First-principles data

Compound & Symmetry & System & Method & Cell volume per atom [Å3/atom] & observed \\
\hline
1T-vanadium disulfide & - & at a pressure of 4.5 GPa & SCAN+rVV10 & 15.8 & - \\
CsKPbO3 & Cmcm & - & r2SCAN & 21.2 & - \\
Ru$_{2}$HfAl & P4/mmm, No. 123 & - & r2SCAN & 15.1 & - \\
In2Al2PSb3 & R3m & -2% biaxial strain in the (0001) plane & HSE06 & 28.8 & - \\
Pt$_{5}$ZnAl$_{2}$ & Cmmm, No. 65 & - & r2SCAN & 14.6 & - \\
Cs2KGa9 & I-4m2 & - & r2SCAN & 25.2 & - \\
Ba$_{3}$EuI$_{8}$ & I4/mmm, No. 139 & - & r2SCAN+rVV10 & 45.3 & - \\
carbon dioxide & P2$_{1}$/c, No. 14 & - & r2SCAN & 8.5 & CO2 (Pa-3): volume = 14.82 Å³/atom (150 K, diffraction) \\